orthorhombic HfZrSn₄ (space group Amm2, orthorhombic) was studied in DFT (r2SCAN), where its single-crystal elastic constant C44 equals 45.7 GPa, its single-crystal elastic constant C55 equals 52.4 GPa and its single-crystal elastic constant C66 equals 75.4 GPa.
ScCoPtSn (space group F-43m) was studied in r²SCAN with spin–orbit coupling, where its orbital magnetic moment of scandium with spins along the a axis equals -0.009 μ_B, its orbital magnetic moment of cobalt with spins along the a axis equals 0.044 μ_B and its orbital magnetic moment of platinum with spins along the a axis equals 0.030 μ_B.
Within DFT (r2SCAN), trigonal Ti₃VGe₂C₂ (space group P3m1, trigonal) is found to have an occupation n_4p per Ge atom of 2.9, a mean energy of the filled germanium 4p states measured from the Fermi level of -3.38 eV, an occupation n_2p per C atom of 3.3 and a mean energy of the filled carbon 2p states measured from the Fermi level of -3.90 eV.
orthorhombic VNi₂Rh₅ (space group Fmm2, orthorhombic) was studied in r²SCAN with spin–orbit coupling, where its V orbital moment for magnetization along the b axis equals -0.009 μ_B, its Ni orbital moment for magnetization along the b axis equals 0.056 μ_B and its orbital magnetic moment of vanadium with spins along the a axis equals -0.008 μ_B.
Within hybrid DFT (HSE06), the Ti-Cl pair (Ti_Mo–Cl_S) in 2H-MoS₂ (space group P6₃/mmc, hexagonal) is found to have a binding energy E_b for Fermi energy at the valence band edge (energy released on pairing) of 0.80 eV, a binding energy E_b for Fermi energy at mid-gap (energy released on pairing) of 1.43 eV, a binding energy E_b for Fermi energy at the conduction band edge (energy released on pairing) of 0.89 eV and a binding energy E_b for neutral defects (energy released on pairing) of 1.69 eV.
When V (Im-3m) is measured, the plasma energy is 5.2 eV. Within DFT (r2SCAN), orthorhombic V (space group Pmma, orthorhombic) is found to have a ħω_p (intraband, unscreened) of 6.57 eV, a lowest of the three principal unscreened plasma energies of 5.76 eV, an energy of the lowest-lying plasmon of 11.67 eV, a solar absorptance of an opaque sample of 34 %, a VLT (10 nm film) of 16 % and an energy width ΔE of the hyperbolic window of 0.00 eV.
tetragonal BaSrZn (space group P4/nmm, tetragonal) was studied in r²SCAN+rVV10, where its bulk elastic modulus equals 18 GPa.
Within r²SCAN+rVV10, Pnma Bi2S3(100) on Fm-3m CeO2(110) is found to have a W_sep of 0.52 J m-2, a shortest film–substrate distance of 2.43 Å and an interfacial dipole energy of 1.28 eV.
Within r²SCAN+rVV10, Sr9As16Te9 (space group Pmn21) is found to have a ρ of 4.99 g/cc, a decomposition energy ΔE_d (compound minus competing phases) of 27 meV atom⁻¹ and an E_coh of 3.67 eV/atom.
Within r²SCAN with HSE06 band edges, Li substituting for Mg (Li_Mg) in tetragonal Mg₃ZnO₄ (space group P4/mmm, tetragonal) (Wyckoff position 2h (0.5, 0.5, 0.25), at the chemical potential limit most favourable to the defect) (remark: further charges may be stable) is found to have a defect formation energy ΔH_D,q (q = 0, E_F = E_V) of 1.21 eV and a defect formation energy ΔH_D,q (q = -1, E_F = E_V) of 1.68 eV.
Within r²SCAN+rVV10, monoclinic ScPu₂Br₆ (space group C2/m, monoclinic) is found to have a hole eff. mass (b direction) of 2.3 m_0 and a m* of holes at 25° from the normal to (001) of 26 m_0.
Within DFT (r2SCAN), rhombohedral YFe₂Ni (space group R3̄m, rhombohedral) is found to have a worst-axis resistivity scaling figure of merit ρ_0 × λ of 17.9 ×10⁻¹⁶ Ω m² and a spin polarisation of the current of 58 %.
Tl2VO3 (space group P21/m) (temperature: 300) was studied in Boltzmann equation in the hybrid HSE06 (remark: without scattering by spins, k-mesh untested), where its HSE06 lattice thermal conductivity κ_lat at room temperature, averaged over x, y and z equals 0.83 W/(m·K), its κ_L along the lowest-κ direction at room temperature (HSE06, BTE) equals 0.59 W/(m·K) and its κ_L anisotropy (max/min) at room temperature from the HSE06 phonon BTE equals 1.97.
Within r²SCAN+rVV10 with HSE06 band edges, C on O's site in beta-PbO (space group Pbcm) is found to have an unpaired-spin count for q = +4 of 0.00, an unpaired-spin count for q = +3 of 1, an unpaired-spin count for q = 0 of 0.00, an unpaired-spin count for q = -1 of 1 and an unpaired-spin count for q = -2 of 0.00.
Measurements on MgCO3 (R-3c) find a C33 of 153.7 GPa (Brillouin spectroscopy), a C44 of 54.8 GPa (ultrasonic) and a C66 of 93 GPa (Brillouin scattering). Within r²SCAN0, magnesite (MgCO3) (space group R-3c) is found to have an elastic stiffness constant C33 of 168 GPa, an elastic stiffness constant C44 of 62.6 GPa and an elastic stiffness constant C66 of 101 GPa.
Within DFT (r2SCAN), SrHf7O15 (space group P-1) is found to have a calculated smallest same-k valence-to-conduction gap with SOC of 4.73 eV.